Calculated properties

Crystal, Space group, System, Functional, Remark, Formation energy [eV per atom], measured
ordered RhAl₀.₅Ga₀.₅, #166, "superlattice, 2/2 stacking", r²SCAN, -, -0.9, -
lanthanum magnesium manganese oxide (La₂MgMnO₆), #148, -, r2SCAN+U, -, -3.2, -
ScAlPAs, #160, -, r²SCAN, -, -0.9, -
strontium silver indium germanide (SrAgIn₂Ge), #107, -, MS2, doubtful: it includes the strain energy of another functional's geometry, -0.4, -
NaPbSeCl, R3m, -, MS2, -, -1.1, -
barium tin oxide (Ba₄Sn₃O₁₀), #64, -, r2SCANh, -, -2.4, -
Lu2RuAgC, P4/mmm, -, PBEsol+SOC, doubtful: it includes the strain energy of another functional's geometry, -0.4, -
β-GaO(OH), #31, -, r²SCAN, -, -1.7, "GaO(OH) (Pnma): formation enthalpy -705.1 kJ/mol, or -1.827 eV/atom (powder, from solubility measurements and heat-capacity entropy)"
Rb₂MgIBr₃, #71, -, rSCAN, doubtful: it includes the strain energy of another functional's geometry, -1.8, -
strontium nickel germanide (SrNi₂Ge₂), #139, -, r²SCAN, -, -0.5, -
VMo3B4, P-1, -, DFT-LDA, doubtful: it includes the strain energy of another functional's geometry, -0.6, -
NaLuSc₂In₂Se₆, #63, -, r2SCAN+rVV10, -, -1.5, -
ordered Zr₃Se₁.₅S₀.₅, #38, -, r2SCAN+rVV10, -, -1.3, -
AgHg₂AlSe₂S₂, #8, -, GGA-PBEsol, -, -0.4, -
intermetallic HfZrAl, #194, -, DFT-LDA, -, -0.3, -
Hf2PtNi, P21/m, -, mBEEF, doubtful: it includes the strain energy of another functional's geometry, -0.9, -
V4Mo3Fe, P4/mmm, -, GGA-PBEsol, -, -0.1, -
CaRu₂SiP, #107, -, revTPSS, -, -0.8, -
BeCdSn₂Sb₃As, #8, -, GGA-PBEsol, -, 0.0, -
lithium yttrium nickel germanide (LiYNiGe), #216, -, r²SCAN, -, -0.6, -
rubidium potassium lithium phosphide (RbKLiP), #11, -, GGA-PBEsol, -, -0.4, -
iron silicide (Fe₅Si₃), #140, spin polarisation off, r²SCAN, -, 0.0, Fe5Si3 (P63/mcm): formation enthalpy -245 kJ/mol (298 K)
CuPt-ordered In₀.₅Ga₀.₅Sb, -, -, r2SCAN+rVV10, -, -0.2, -
intermetallic Y₆Ir₄AgAu, #139, -, HSE, -, -0.8, -